When monoclinic CaHK3O8P2 (C2/m) is calculated with r2SCAN + spin-orbit coupling, the VB spin splitting is 0.00 meV, the coefficient α of the SOC-induced valence-band spin splitting is 0.00 eV Å, the spin-orbit-induced spin splitting in the conduction band is 0.00 meV and the conduction band spin splitting parameter αc is 0.00 eV Å. When MgRh2Ga2 (P4/mbm) is calculated with r2SCAN meta-GGA, the mean Bader charge on magnesium atoms is 1.56 e, the mean Bader charge on rhodium atoms is -1.11 e and the mean Bader charge on gallium atoms is 0.33 e. We ran r2SCAN meta-GGA on PtAs (P-3m1) and found that its density of states at the Fermi energy is 0.36 per eV per atom. When cubic AgCo4Sc3 (Im-3m) is calculated with r2SCAN meta-GGA, the G is 61 GPa and the elastic modulus is 152 GPa. We ran BEEF-vdW on tetragonal AsCaNNi (P4/nmm) and found that its cell volume per atom is 15 A^3/atom. We ran r2SCAN meta-GGA on the (01-1) surface of triclinic aluminum orthovanadate (AlVO4) (P-1) and found that its E_vac − E_VBM is 7.2 eV. When a (211)-oriented cubic Co3Fe13 surface (Pm-3m) is calculated with r2SCAN meta-GGA, the surface formation energy is 2.7 J/m2. When alpha-Sm (R-3m) is calculated with r2SCANh, the cell volume per atom is 35 A^3/atom. In experiments on it, the volume is 33.12 Å³/atom (diffraction). When tetragonal Au2F8Sr (I422) (temp. 300 K) is calculated with r2SCAN meta-GGA, the 50% thermal conductivity accumulation frequency is 28 cm⁻¹ and the 90% thermal conductivity accumulation frequency is 102 cm⁻¹. When monoclinic Ca2N2O11Ti6 (Cm) is calculated with r2SCAN + spin-orbit coupling, the VB spin splitting is 5 meV and the spin-orbit-induced spin splitting in the conduction band is 0.00 meV. We ran r2SCAN with HSE06 band edges on interstitial H in stannite Cu2CdGeSe4 (I-42m) (in the growth that favours it most) and found that its formation energy in the +1 charge state with the Fermi level at the valence band maximum is 1.09 eV, its formation energy in the 0 charge state with the Fermi level at the valence band maximum is 1.93 eV and its formation energy in the -1 charge state with the Fermi level at the valence band maximum is 3.23 eV. When C7H11N3O3 (P-1) is calculated with r2SCAN+rVV10, the conduction-band density-of-states effective mass is 5.6 m_e, the Nc at 300 K is 3.4e+20 per cm³, the energy difference between the first and second conduction bands is 0.10 eV, the hole eff. mass is 7.1 m_e, the mdh* is 6.0 m_e and the valence band effective density of states Nv at 300 K is 3.7e+20 per cm³. When BaCa2V2O8 (R-3) is calculated with r2SCAN meta-GGA, the E_above_hull is 0.0 meV per atom, the cohesive energy of the solid is 6.06 eV/atom and the volumetric mass density is 4.19 g/cm^3. We ran r2SCAN with HSE06 band edges on a Co_Sr center in monoclinic CCl2N2Sr2 (C2/m) (in the growth environment that most promotes this defect) (remark: further charges may be stable) and found that its energy of defect formation with the Fermi level at the gap centre is 3.48 eV. When interstitial Sb in Ga3AlSb4 (P-43m) is calculated with r2SCAN+rVV10 with HSE06 band edges, the unpaired electron count at charge +1 is 0.00, the unpaired electron count at charge 0 is 1 and the unpaired electron count at charge -1 is 0.00. We ran DFT-LDA on orthorhombic CdCu2SiTe4 (Ama2) (remark: doubtful: the gap is so narrow that the bands may be crossed or inverted) and found that its computed band gap Eg is 0.1 eV. We ran r2SCAN meta-GGA on tetragonal Ge3MgPt4Y2 (P-4m2) and found that its principal EFG component Vzz at the Y site is 4.37 ×10²¹ V/m², its electric field gradient asymmetry η at the yttrium nucleus is 0.55, its principal EFG component Vzz at the Mg site is -0.86 ×10²¹ V/m², its electric field gradient asymmetry η at the magnesium nucleus is 0.00, its magnitude of CQ(Mg) is 4.12 MHz and its highest Mg NQR frequency is 1.24 MHz. When rhombohedral C3Mg2Ti5 (R-3m) is calculated with r2SCAN meta-GGA, the average interband ε₂ between 800 and 2500 nm is 26. When V2Si4O13 (C2) (element: O) is calculated with r2SCAN+U, the E_f(V_O) at the surface is 5.95 eV. When Na2LiAsSe4 (I-4) is calculated with DFT (PBEsol), the wavenumber of the lowest-lying optical phonon at the Brillouin zone centre (negative if imaginary) is 24.95 cm⁻¹. When orthorhombic Mo3Rh5 (Cmmm) is calculated with r2SCAN meta-GGA, the perceptual lightness L* is 87, the CIELAB a* is 1, the yellowness (b*) is 0.00 and the CIELAB chroma is 1. We ran DFT (PBEsol) on Ca3RhIn3Ge2 (P-62m) and found that its cell volume per atom is 22 A^3/atom. When a H_i center in monoclinic Ir3Si5 (P21/c) (in the growth environment that most promotes this defect) is calculated with r2SCAN with HSE06 band edges, the energy of defect formation with the Fermi level at the gap centre is 1.55 eV. We ran HSE06 hybrid DFT on orthorhombic Br4FrK3 (Cmmm) and found that its wavenumber of the lowest-lying optical phonon at the Brillouin zone centre (negative if imaginary) is 32.47 cm⁻¹.